Simulation summary

Q: What does r2SCAN meta-GGA give for cubic Na₃(SeO₄)F in #215?
A: The electric field gradient Vzz at Na is -0.20 ×10²¹ V/m², the quadrupole asymmetry parameter for sodium is 0.00, the size of the Na NMR quadrupolar coupling CQ is 0.502 MHz, the max. NQR freq. (Na) is 0.251 MHz, the electric field gradient Vzz at Se is 0.00 ×10²¹ V/m² and the electric field gradient Vzz at O is 16.5 ×10²¹ V/m².

Q: What does r2SCAN meta-GGA give for tetragonal URuSb₂ (uranium ruthenium antimonide) in #129?
A: The shear modulus G is 57 GPa and the Young's modulus E is 139 GPa.

Q: What does r2SCAN+rVV10 with HSE06 band edges give for Li at the Cd position (Li_Cd) in orthorhombic ordered Cd₀.₂₅Zn₀.₇₅Se in #38?
A: The acceptor level (0/-1) above Ev is 0.06 eV and the acceptor level (0/-1) below Ec is 1.97 eV.

Task: estimate the r2SCAN+rVV10 result for the (010) face of monoclinic Ga₂NP in #8 (5.3 Å slab).
Answer: E_vac − E_CBM 4.22 eV

Q: What does r2SCAN+rVV10 with HSE06 band edges give for LaP(100) grown on InP(100)?
A: The valence band offset ΔEv (positive if lower in InP) is 0.243 eV and the conduction band offset ΔEc (positive if lower in InP) is -1.06 eV.

Q: What does r2SCAN + SOC give for electrons in BiCuOS in P4/nmm (remark: The undoped crystal's own electrons and holes change the coefficient by 10 μV/K or more up to 10¹⁹ per cm³ at 600 K and up to 10¹⁹ at 900 K, and the second set's often at heavier doping and lower temperature too. Those values hang on the gap, and on giving electrons and holes the same relaxation time. r2SCAN usually makes a gap too narrow. HSE06 gives these bands a gap of 0.97 eV)?
A: The S at carrier concentration 1e+18 cm⁻³ and T = 600 K is -214 uV/K, the S at carrier concentration 1e+19 cm⁻³ and T = 600 K is -240 uV/K and the S at carrier concentration 1e+20 cm⁻³ and T = 600 K is -128 uV/K.

Q: What does r2SCAN+U give for triclinic Sr₂CoIrO₆ (strontium cobalt iridium oxide) in #2?
A: The dNN(Ir–O) is 1.93 Å, the dNN(Co–O) is 2.03 Å and the dNN(Sr–O) is 2.50 Å.

Task: estimate the GGA-PBEsol result for wurtzite MgTe in #186 (sheared by +3% between the [112̄0] and [0001] axes).
Answer: elastic strain energy 0.922 meV per atom and tangential stress 0.295 GPa

Q: What does r2SCAN meta-GGA give for tetragonal intermetallic Ti₂WFe in #123?
A: The perceptual lightness L* is 77, the CIELAB a* (+ red, − green) is 2, the b* (CIELAB color) is 1 and the C* value in CIELAB color space is 2.

Task: estimate the r2SCAN+U result for monoclinic Sr₆NiRu₂O₁₂ (strontium nickel ruthenium oxide) in #12 (remark: without LO-TO splitting).
Answer: highest-frequency Γ mode without LO–TO splitting 788 1/cm

Task: estimate the r2SCAN meta-GGA result for rhombohedral CaBiO₃ (calcium bismuth oxide) in #146.
Answer: no 2.449 and n (E ∥ c) 2.469

Q: What does r2SCAN meta-GGA give for hexagonal LaAgO₂ (lanthanum silver oxide) in #194 (T = 300 K)?
A: The lattice thermal conductivity is 11 W/(m K), the κL (isotopically pure) is 11 W/(m K), the lattice contribution to the thermal conductivity with 100 nm grains is 5.9 W/(m K), the lattice heat diffusivity is 5.8 mm²/s, the constant-volume heat capacity is 1.84 MJ/(m³ K) and the mode-heat-capacity-weighted average anharmonic linewidth as a percentage of frequency is 2.5.

Q: What does r2SCAN meta-GGA give for a-ITZO (Sn:Zn:In = 53:39:8) (remark: a learned potential made the glass)?
A: The static dielectric constant ε0 is 14.688.

Q: What does r2SCAN+rVV10 give for trigonal Hf₂TiNbN₄ (hafnium titanium niobium nitride) in #156?
A: The theoretical energy gap is 0.00 eV.

Q: What does GGA-PBEsol give for RuPt4Zn in P4/mmm?
A: The formation energy per atom is -0.20 eV/atom.

Q: What does r2SCAN+U give for triclinic Fe₄Ti₂O₉ (iron titanium oxide) in #1?
A: The theoretical minimum direct energy gap is 0.88 eV.

Task: estimate the r2SCAN+rVV10 result for Ag3Sb2F18 in P21/c.
Answer: occupation n_2p per F atom 5.6 and VBM-referenced center of mass of the occupied F 2p partial DOS -2.62 eV

Task: estimate the HSE06 hybrid DFT result for MgNb2O6 in P42/mnm.
Answer: theoretical minimum direct energy gap 3.62 eV and theoretical band gap with SOC 3.58 eV
In the lab, MgNb2O6 (Pbcn) shows an optical gap of 4.2 eV (single crystal, 15 K, optical absorption edge).

Q: What does rev-vdW-DF2+SOC give for Ru3PtNi2 in Pmma (on the lattice of Fe3PtNi2)?
A: The electronic DOS in a window of about ±0.4 eV centered on the Fermi energy is 1.271 states/eV per atom.

Q: What does r2SCAN with HSE06 band edges give for a Ga-on-N antisite defect (Ga_N) in monoclinic ordered Sc₀.₂₅Ga₀.₇₅N in #8 (site at 0.31 0 0.3, multiplicity 2, Wyckoff letter a) (remark: further charges may be stable)?
A: The donor level (+1/0) above Ev is 1.95 eV, the donor level (+1/0) below Ec is 1.44 eV, the acceptor level (0/-1) above Ev is 2.54 eV, the acceptor level (0/-1) below Ec is 0.84 eV, the double acceptor level (-1/-2) above Ev is 2.98 eV and the double acceptor level (-1/-2) below Ec is 0.41 eV.

Task: estimate the r2SCAN meta-GGA result for ScPd4Au in Cmmm.
Answer: reflectance trough wavelength 700 nm and dip reflectance 53 %

Q: What does r2SCAN meta-GGA give for KRuO3 in Pm-3m?
A: The magnetic moment is 0.00 μB per atom.

Q: What does BEEF-vdW give for B2 RhIn (-1% equibiaxial strain in (001))?
A: The lowest zone-center optical phonon frequency (negative if imaginary) is 160.1 1/cm.

Q: What does r2SCAN meta-GGA give for Sc5As2P2 in Cmce?
A: The dNN(Sc–P) is 2.66 Å and the dNN(Sc–As) is 2.69 Å.

Q: What does MACE-MPA-0 (machine-learned potential) give for hexagonal intermetallic Ta₄Nb₃ in #191 (-3.6% equibiaxial strain in (0001), other strain components zero)?
A: The lowest zone-center optical phonon frequency (negative if imaginary) is 106.5 1/cm.

Task: estimate the r2SCAN+U result for Sr2MnSbO6 in I4/m.
Answer: electric field gradient Vzz at Sr -3.21 ×10²¹ V/m², quadrupole asymmetry parameter for strontium 0.00, size of the Sr NMR quadrupolar coupling CQ 23.7 MHz, max. NQR freq. (Sr) 3.94 MHz, electric field gradient Vzz at Mn -2.08 ×10²¹ V/m² and quadrupole asymmetry parameter for manganese 0.00

Q: What does r2SCAN meta-GGA give for orthorhombic Ca₂LaCu₂Zn₂Si₄ in #71?
A: The ε2 at 3 eV excluding the intraband (Drude) term is 16 and the ε2 at 5 eV excluding the intraband (Drude) term is 7.5.

Q: What does HSE06 hybrid DFT give for Al2MoF9 in P-3m1?
A: The electronic contribution to the dielectric constant is 1.98, the index of refraction is 1.41, the Δn is 0.006, the sub-bandgap reflectance is 0.029 and the electronic contribution to the polarizability is 9.47 Å³ per formula unit.

Task: estimate the r2SCAN meta-GGA result for tetragonal TbAu₂Si₂ (terbium gold silicide) in #139 (remark: metallic, and in good metals electrons carry most of the heat).
Answer: K/μ 2.55, longitudinal speed of sound 4.21 km s⁻¹, transverse sound velocity 2.14 km s⁻¹, average sound speed v_avg 2.40 km s⁻¹, Debye temperature 271 K and minimum lattice contribution to the thermal conductivity 0.68 W/(m K)

Q: What does r2SCAN+U+rVV10 give for tetragonal Cu₂CdO₄ (copper cadmium oxide) in #88?
A: The atomic volume is 10.5 Å^3/atom.

Task: estimate the r2SCAN+rVV10 result for monoclinic Tl₃SmHo₂S₆ (thallium samarium holmium sulfide) in #12.
Answer: conduction-band density-of-states effective mass 2.8 mₑ, CB effective density of states at 300 K 1.2e+20 cm⁻³, energy offset of the second conduction band from the first 0.02 eV, hole effective mass 0.36 mₑ, hole DOS effective mass 0.40 mₑ and effective density of states at the valence band edge at 300 K 6.3e+18 cm⁻³

Task: estimate the r2SCAN meta-GGA result for monoclinic Cd₅(BO₃)₃Cl in #8.
Answer: ν of the strongest IR band 1210 1/cm, intensity of the strongest IR band 3769 km/mol, total IR intensity 12293 km/mol and highest polar LO phonon frequency 1338 1/cm